Calculated properties

formula	symmetry	theory	remark	bulk elastic modulus [GPa]	experiment
ZrSi2-type LuGe$_2$	-	r2SCAN	-	81	-
orthorhombic ordered YSb$_{0.2}$As$_{0.8}$	Immm	PBEsol	-	78	-
orthorhombic VRhIr	Cmcm	r2SCAN	-	295	-
orthorhombic Sr$_2$RhPtSn$_4$	Amm2	r2SCAN	-	62	-
monoclinic CsTlWS$_4$	P2$_1$/m	r2SCAN+rVV10	-	20	-
rhombohedral Cr$_2$Mn$_2$Al	R$\bar{3}$m	r2SCAN	-	96	-
hexagonal KSr(CO$_3$)F	P$\bar{6}$m2	r2SCAN	-	50	-
tetragonal ordered Al$_{0.5}$In$_{0.5}$Sc	P4/mmm	PBEsol	doubtful: differences from other cells or methods may come from unequal k-meshes, smearings or other settings	78	-
rhombohedral Pb$_2$MgSnS$_4$	R$\bar{3}$m	PET-OMAD-S (machine-learned potential)	-	59	-
rhombohedral BiScSe$_2$	R$\bar{3}$m	r2SCAN+rVV10	-	58	-
monoclinic AcFe$_2$Ge$_2$	C2/m	r2SCAN	-	83	-
C9H14ClNO4S2	P-1	r2SCAN+rVV10	-	13	-
tetragonal ordered Na$_{1.5}$Li$_{0.5}$Te	P$\bar{4}$m2	SevenNet-l3i5+D3(BJ) (machine-learned potential)	-	18	-
trigonal AgGa$_4$Al$_7$	P$\bar{3}$m1	r2SCAN	-	82	-
LiLuW2O8	P2/c	r2SCAN	-	104	-
tetragonal MoNi$_2$Zn	P4/mmm	r2SCAN	-	209	-
orthorhombic CuTiO$_3$	Ibca	r2SCAN+U	-	192	-
trigonal TaWAl$_{10}$	P312	EAM (force field)	-	70	-
cubic RhPtBeZn	F$\bar{4}$3m	r2SCAN	-	215	-
triclinic ScCr$_8$Ti$_7$F$_{48}$	P$\bar{1}$	r2SCAN+U	-	28	-
CuMnO2	C2/m	PET-OMat, Reuss's bound at 300 K, on a structure that the potential relaxed and DFT didn't	-	91	bulk modulus = 116 GPa (monoclinic distorted delafossite, powder, synchrotron XRD in diamond anvil cell)
CaGeO$_3$ wollastonite	P$\bar{1}$	r2SCAN	-	88	bulk modulus = 82 GPa (wollastonite)
orthorhombic AgInTeSe	I2$_1$2$_1$2$_1$	r2SCAN+rVV10	-	48	-
Y8CoAl3	P63mc	r2SCAN	-	55	-
rhombohedral Ir$_2$Pt$_3$	R$\bar{3}$m	r2SCAN	-	306	-
Ca4HfN4	P-1	r2SCAN	-	95	-
MgZr5	P4/mmm	r2SCAN	-	74	-
tetragonal NdRhIn$_5$	P4/mmm	r2SCAN	-	77	-
orthorhombic CaMgO$_2$	Pmmn	r2SCAN	-	136	-
orthorhombic CrSbSe$_3$	Pnma	r2SCAN+rVV10	-	42	-
Heusler Pd2MnGe	Fm-3m	r2SCAN	-	148	-
monoclinic Zr$_2$Ti$_2$Si$_3$	C2/m	PET-OMat-S (machine-learned potential)	-	128	-